Simulation summary

1. melilite-type Be$_2$Nd$_2$SiO$_7$: HLE17 largest single-site spin moment (m$_{max}$) 2.774 μB
2. tetragonal Mn$_2$Mo$_3$Pt$_2$Ni$_3$ (P4/mmm), -1% biaxial strain in the (110) plane: PBEsol (remark: doubtful: a reported test of magnetic order or of stability may not show what is said of it) largest single-site spin moment (m$_{max}$) 3.276 μB
3. trigonal DyMn$_2$O$_6$ (P$\bar{3}$1m): HISS largest single-site spin moment (m$_{max}$) 5.508 μB
4. tetragonal Cs$_2$MoOF$_5$ (100) surface (I4mm), 12.9 Å film: r2SCAN largest single-site spin moment (m$_{max}$) 0.534 μB
5. Zn3S2Te (Imm2), neutral Zn vacancy (next to 3 S and 1 Te), 30-atom cell: DD-r²SCANH largest single-site spin moment (m$_{max}$) 0.150 μB
6. rhombohedral La$_6$IrO$_{12}$ (R$\bar{3}$), +2.4% uniaxial strain along [0001], other dimensions held: r²SCANh largest single-site spin moment (m$_{max}$) 1.467 μB, energy relative to the unstrained structure 5.596 meV atom⁻¹, stress along the uniaxial loading direction (positive for tension) 4.462 GPa
7. monoclinic CoC$_6$N$_6$H$_8$O$_2$ (C2/m): PBEsol largest single-site spin moment (m$_{max}$) 2.543 μB
8. monoclinic BaCoSO (P2$_1$/m): HSE06 largest single-site spin moment (m$_{max}$) 2.471 μB [observed: BaCoSO (orthorhombic, BaZnSO type, Cmcm): ordered moment 3.017 μB (single crystal, for Co, 100 K, neutron Laue diffraction refinement)]
9. rhombohedral PbNiC$_2$O$_6$ (R$\bar{3}$m), at 2.5 GPa: PBEsol+U largest single-site spin moment (m$_{max}$) 1.758 μB
10. hexagonal HCoOCl (11$\bar{2}$0) surface (P6$_3$mc), 8.2 Å film: HISS largest single-site spin moment (m$_{max}$) 2.708 μB
11. trigonal Ba$_2$NiF$_6$ (P$\bar{3}$m1): rMGGAC largest single-site spin moment (m$_{max}$) 1.786 μB [observed: Ba2NiF6 (tetragonal, I4/mmm): ordered moment 1.9 μB (for Ni, 4.2 K)]
12. RbFeO6I (P312), at 5 GPa: r²SCAN+SOC largest single-site spin moment (m$_{max}$) 1.786 μB, largest single-atom μ$_{orb}$ (magnitude) 0.007 μB